When MnSe8V3 (#164) is calculated with rVV10, the volume is 21.1 Å³/atom.

When Y5Rh2 (C2/c) is calculated with r2SCAN, the volume is 26.5 Å³/atom.

When α-potassium ditelluride is calculated with r²SCAN+rVV10, the volume is 41.8 Å³/atom. In the lab, it shows a volume of 43.66 Å³/atom (diffraction).

We ran r2SCAN on Co2HfZnZr (#44) and found that its volume is 15.6 Å³/atom.

We ran PET-OMAD-S (machine-learned potential) on SrLaAu2P2 (P-3m1) (-2.4% uniaxial strain along [11-20]) and found that its volume is 22.0 Å³/atom.

When FeCu4Au5 (P4/mmm) is calculated with r2SCAN, the volume is 14.6 Å³/atom.

When Dy2Pd3Sb4 (#99) (no spin) is calculated with r²SCAN+rVV10, the volume is 22.2 Å³/atom.

When V4IrGaC2 (P-6m2) is calculated with r2SCAN, the volume is 11.5 Å³/atom.

When InK5Se4 (#14) is calculated with r²SCAN+rVV10, the volume is 33.3 Å³/atom.

When Ga2Ni2Pb (#194) is calculated with r²SCAN+rVV10, the volume is 16.3 Å³/atom.

We ran MACE-MPA-0 (machine-learned potential) on Ca4FeN2NiPt2 (#139) (+0.8% biaxial strain in the (001) plane) and found that its volume is 17.8 Å³/atom.

When AgCdCl3 (#12) is calculated with PBEsol, the volume is 24.0 Å³/atom.